First-principles data

Formula & Space group & System & Functional & Remark & Result & expt. \\
\hline
La5Ir3In2 & I213 & - & r2SCAN & - & absorption of a small sphere in water (400 to 700 nm) 13 μm²/μm³; absorption of a small sphere in water (700 to 1350 nm) 7.0 μm²/μm³ & - \\
YMnAl4 & Pmma & - & r2SCAN & - & log moment slope with log volume 1.73; hydrostatic bulk modulus 89.0 GPa & - \\
C14H17NO5 & P21, No. 4 & - & r2SCAN+rVV10 & - & electron density of states mass 10 m_e; effective density of conduction states at 300 K 8.3e+20 per cm³; distance to the next conduction band 0.04 eV; hole mass 21 m_e; hole density of states mass 14 m_e; effective density of valence states at 300 K 1.3e+21 per cm³ & - \\
Ni3CuS8 & R-3, No. 148 & - & r2SCAN & - & magnetisation 0.098 T; spin polarisation at Fermi level 50 % & - \\
(10-10)-oriented Au2U surface & P6/mmm, No. 191 & 8.3 Å thick & r2SCAN & not the ground state & magnetic moment 1.2 μB/atom & - \\
SrBiBS4 & P21/m & - & r2SCAN & - & energy above hull 40 meV/atom; cohesive energy 4.18 eV/atom; density 4.71 g/cm³; formation energy with spin-orbit coupling -0.973 eV/atom & - \\
Bi4Cs6O9 & P-1, No. 2 & - & r2SCAN & - & elastic constant (C44) 7.7 GPa; elastic constant (C55) 8.9 GPa; elastic constant (C66) 5.7 GPa; elastic constant (C14) -2.6 GPa; elastic constant (C15) 0.9 GPa; elastic constant (C16) -1.1 GPa & - \\
inverse perovskite InLa3O & - & - & r2SCAN+rVV10 & - & density 7.00 g/cm³; energy above competing phases -76 meV/atom; cohesive energy 5.25 eV/atom; states at Fermi level 0.52 per eV per atom & - \\
Tl2AsCl5 & I4mm, No. 107 & - & r2SCAN+rVV10 & - & field gradient Vzz (Tl) -2.07 ×10²¹ V/m²; field gradient's asymmetry (Tl) 0.93; field gradient Vzz (As) -12.3 ×10²¹ V/m²; field gradient's asymmetry (As) 0.00; quadrupole coupling size (As) 92.2 MHz; highest NQR line (As) 46.1 MHz & - \\
Ni2SbTe & P-6m2, No. 187 & - & r2SCAN & - & unscreened plasma energy of free electrons 5.42 eV; least unscreened plasma energy over polarisations 5.15 eV; lowest plasmon 18.51 eV; plasmonic quality −ε1/ε2 at 633 nm 0.51; sunlight absorbed by an opaque piece 34 %; daylight through a 10 nm film 33 % & - \\
ZnSc2VO6 & P1 & - & r2SCAN+U shifted to the HSE06 gap & - & refractive index at 589 nm (at 21° from c) 2.12; refractive index at 589 nm (at 20° from b) 2.15; refractive index at 589 nm (at 16° from a) 2.25 & - \\
amorphous Ge5Se95 (at.%) & - & - & r2SCAN with HSE06's shift & a learned potential made the glass; this method failed a lab check: Tauc gap, between like materials & theoretical Tauc gap 1.507 eV & - \\
La3AsS5Br2 & Cc, No. 9 & - & r2SCAN+rVV10 & - & field gradient Vzz (As) -16.9 ×10²¹ V/m²; field gradient's asymmetry (As) 0.11; quadrupole coupling size (As) 127 MHz; highest NQR line (As) 63.6 MHz & - \\
amorphous Si0.94B0.06O0.25N1.15 & - & - & r2SCAN+rVV10 & a learned potential made the glass & mean Born charge (B) 2.11 e; mean Born charge (N) -2.37 e; mean Born charge (O) -2.00 e; mean Born charge (Si) 3.28 e & - \\
CoPd5P & P4/mmm & - & r2SCAN & - & mean Bader charge (Co) 0.64 e; mean Bader charge (Pd) -0.14 e; mean Bader charge (P) 0.09 e & - \\
La2Zn6Si3 & P-62m & - & r2SCAN & - & mean Bader basin volume (La) 22.0 Å³; mean Bader basin volume (Zn) 16.0 Å³; mean Bader basin volume (Si) 21.3 Å³ & - \\
Sn(SCN)2 & P-1 & - & HSE06 & - & theoretical least direct gap 3.25 eV; theoretical band gap with spin-orbit coupling 3.14 eV; theoretical least direct gap with spin-orbit coupling 3.23 eV & optical gap 3.37 eV (powder, diffuse reflectance) \\
AgCu7 & I4/mmm, No. 139 & - & r2SCAN & - & percent change of axes for 1 percent of volume (a) 0.33; percent change of axes for 1 percent of volume (c) 0.34 & - \\
Nb2Mg3O8 & C2/m, No. 12 & - & LDA & - & theoretical smallest direct gap 4.231 eV & - \\
AuTaZr & P4/nmm, No. 129 & - & r2SCAN & - & permittivity at 633 nm (ε1) 6.9; permittivity at 633 nm (ε2) 19 & - \\
3R-silver chromite & - & - & r2SCAN+U & - & nearest neighbours (Cr–O) 1.99 Å; nearest neighbours (Ag–O) 2.10 Å & - \\
InGe2NbO8 & I-4m2, No. 119 & - & r2SCAN & without LO-TO splitting & highest zone-center phonon 908 cm-1 & - \\
zincblende boron phosphide & F-43m, No. 216 & - & rev-vdW-DF2 & - & bulk modulus 164 GPa & bulk modulus 173 GPa (zinc blende, elastic measurements) \\
Ni10Mg13O24 & P-1, No. 2 & - & r2SCAN+U & - & density 4.86 g/cm³; energy above competing phases 22 meV/atom & - \\
Ti2HfO6 & C2/m, No. 12 & - & r2SCAN & - & field gradient Vzz (Hf) 42.9 ×10²¹ V/m²; field gradient's asymmetry (Hf) 0.16; quadrupole coupling size (Hf) 3492 MHz; highest NQR line (Hf) 746 MHz; field gradient Vzz (Ti) 3.07 ×10²¹ V/m²; field gradient's asymmetry (Ti) 0.65 & - \\
Re2TaTi & Pmmm, No. 47 & - & SevenNet-l3i5 (machine-learned potential) & - & lowest optical phonon at the zone centre (negative if imaginary) 58.99 cm⁻¹ & - \\
Cu2As & P4/nmm, No. 129 & - & HSE06 & - & lowest optical phonon at the zone centre (negative if imaginary) 60.18 cm⁻¹ & - \\
YCu2Sb2O4S2 & I4/mmm & - & r2SCAN+rVV10 & - & plasma frequency 1.84 eV; rms Fermi velocity 2.92 ×10⁵ m/s; resistivity times mean free path 45.2 ×10⁻¹⁶ Ω m²; lowest plasma frequency 0.52 eV; highest plasma frequency 2.22 eV; resistivity times mean free path along best axis 31.6 ×10⁻¹⁶ Ω m² & - \\
CsY3Ru8Ge4Si2As2 & P4mm & - & r2SCAN & - & density 7.36 g/cm³; energy above competing phases 92 meV/atom; cohesive energy 5.34 eV/atom; states at Fermi level 0.51 per eV per atom & - \\
CuCs2Br2Cl2 & Cmce, No. 64 & - & r2SCAN+U+rVV10 & - & quadrupole coupling size (Cu) 55.1 MHz; highest NQR line (Cu) 27.6 MHz; field gradient Vzz (Br) 26.1 ×10²¹ V/m²; field gradient's asymmetry (Br) 0.19; quadrupole coupling size (Br) 195 MHz; highest NQR line (Br) 98.0 MHz & - \\
MoKO2F3 & Imma, No. 74 & - & r2SCAN & - & mean Bader basin volume (K) 21.9 Å³; mean Bader basin volume (Mo) 8.9 Å³; mean Bader basin volume (O) 17.9 Å³; mean Bader basin volume (F) 15.0 Å³ & - \\
EuZn2P2 & P-3m1 & - & B3LYP & - & formation energy -0.8 eV/atom & - \\